crystal, symmetry, case, theory, remark, highest zone-center phonon frequency [cm⁻¹], experiment
La2NiGe3, Pmm2, -, PET-OMat-S (machine-learned potential), without LO-TO splitting, 269, -
Au1 Cd1 Ni2, P4/mmm, "ε_[100] = +0.5%, uniaxial", DFT-HSE06, without LO-TO splitting, 217, -
Se1 Sr4 Te3, Cmmm, using the Ba4SeTe3 cell parameters, DFT-r2SCAN, without LO-TO splitting, 134, -
Cu2 Li1 Si1, Fm-3m, under 20 GPa, DFT (LDA), without LO-TO splitting, 536, -
Pb3 S1 Te2, Imm2, using the Hg3STe2 cell parameters, DFT-PBEsol, "doubtful: the cells may differ in a second way, such as a distortion that only some of them made, so their differences needn't come from the stated change; without LO-TO splitting", 238, -
ThCr2Si2-type LaCo2P2, -, -, DFT-r2SCAN, without LO-TO splitting, 375, "highest zone-centre phonon = 347.6 cm⁻¹ (single crystal, Raman)"
HfZrSiP, P-6m2, -, DFT-PBEsol, without LO-TO splitting, 379, -
silver(I) cyanide, P6mm, -, PET-MAD-S 1.6+D3(BJ) (machine-learned potential), doubtful: it relaxed to a cell whose proportions differ from the given one's by over 8%; without LO-TO splitting, 2247, "AgCN (R3m): highest zone-centre phonon = 2164 cm⁻¹ (powder, infrared spectroscopy)"
In3Al2P2Sb3, R3m, -1.5% biaxial strain in the (0001) plane, DFT-PBEsol, without LO-TO splitting, 420, -
H, P63/mmc, -, r2SCAN+D3(BJ), without LO-TO splitting, 4429, -
CaTiPt2Sn, I-4m2, -, PET-MAD-S 1.6 (machine-learned potential), without LO-TO splitting, 239, -
Cd2 Hg2 Mg2 S5 Te1, C2, "ε_[010] = +3%, uniaxial", DFT-PBEsol, without LO-TO splitting, 336, -